Simulation summary

formula  space group  measured  theory  remark  K/μ  longitudinal acoustic velocity [km s⁻¹]  sound velocity vT (shear mode) [km s⁻¹]  Debye sound velocity vD [km s⁻¹]  θD [K]  κ_min [W/(m K)]
NiTa4B  #124  -  DFT-r2SCAN  metallic, and in good metals electrons carry most of the heat  1.74  5.32  3.04  3.37  412  1.1
AlWMn2  #225  -  DFT-r2SCAN  metallic, and in good metals electrons carry most of the heat  1.87  5.24  2.93  3.26  400  1.0
ZrTi5  C2/c  -  DFT-r2SCAN  metallic, and in good metals electrons carry most of the heat  1.81  5.91  3.33  3.71  420  1.0
Rh9NiFe2  #123  -  DFT-r2SCAN  metallic, and in good metals electrons carry most of the heat  2.04  5.99  3.27  3.64  457  1.2
CrSb2  C2/c  CrSb2 (orthorhombic marcasite, Pnnm): Debye temperature = 281 K (single crystal, calorimetric, heat capacity)  DFT-r2SCAN  metallic, and in good metals electrons carry most of the heat  1.90  3.59  2.00  2.23  225  0.49
TlPO3  #14  -  DFT-r2SCAN  -  3.29  2.68  1.25  1.40  165  0.45
In2FeSe4  #121  -  r2SCAN+rVV10  -  2.00  3.37  1.85  2.06  204  0.43
Ag4Mg2LaCa  #166  -  DFT-r2SCAN  metallic, and in good metals electrons carry most of the heat  7.40  3.27  1.11  1.26  132  0.38